Simulation summary

We ran r2SCAN on ramsdellite titania and found that its computed derivative of the smallest direct gap with respect to ln V is -2.00 eV and its B is 81.6 GPa. Experiment gives it a bulk modulus of 309 GPa (quasi-hydrostatic compression in a laser-heated diamond anvil cell).